First-principles data

We ran PBEsol on Ag2Au (space group Immm) and found that its lowest zone-center optical phonon frequency (negative if imaginary) is 81.53 1/cm, its coefficient of linear expansion at 300 K averaged over the three principal axes is 15.59 ppm/K, its Grüneisen constant γ at 300 K is 2.633, its heat capacity Cp at 300 K is 76.23 J/(mol K) and its S at 298.15 K is 129.57 J/(mol K). We ran PBEsol on CrMo2W (space group P4/mmm) and found that its lowest zone-center optical phonon frequency (negative if imaginary) is 147.2 1/cm, its coefficient of linear expansion at 300 K averaged over the three principal axes is 5.260 ppm/K, its linear thermal expansion coefficient perpendicular to the c axis at 300 K is 5.590 ppm/K, its linear thermal expansion coefficient parallel to the c axis at 300 K is 4.598 ppm/K, its Grüneisen constant γ at 300 K is 1.671 and its heat capacity Cp at 300 K is 95.16 J/(mol K). When As2Ga2InN (space group Cm) is calculated with PET-OMAD-S (machine-learned potential), the lowest zone-center optical phonon frequency (negative if imaginary) is 61.36 1/cm, the coefficient of linear expansion at 300 K averaged over the three principal axes is 7.523 ppm/K, the Grüneisen constant γ at 300 K is 0.946, the heat capacity Cp at 300 K is 135.06 J/(mol K) and the S at 298.15 K is 185.28 J/(mol K). We ran PET-OMAD-S (machine-learned potential) on low quartz (O2Si) and found that its lowest zone-center optical phonon frequency (negative if imaginary) is 123.2 1/cm, its coefficient of linear expansion at 300 K averaged over the three principal axes is 5.527 ppm/K, its linear thermal expansion coefficient perpendicular to the c axis at 300 K is 4.577 ppm/K, its linear thermal expansion coefficient parallel to the c axis at 300 K is 7.429 ppm/K, its Grüneisen constant γ at 300 K is 0.286 and its heat capacity Cp at 300 K is 45.69 J/(mol K). In experiments on it, the linear thermal expansion coefficient is 14 10⁻⁶/K (quartz, quartz sand), the linear thermal expansion coefficient is 13.37 10⁻⁶/K (α-quartz, single crystal, in the basal plane), the linear thermal expansion coefficient is 7.5 10⁻⁶/K (along c, 298.15 K, fit to critically evaluated published measurements), the Grüneisen parameter is 0.67 (α-quartz, 293 K) and the heat capacity is 44.43 J/(mol K) (alpha, 298 K).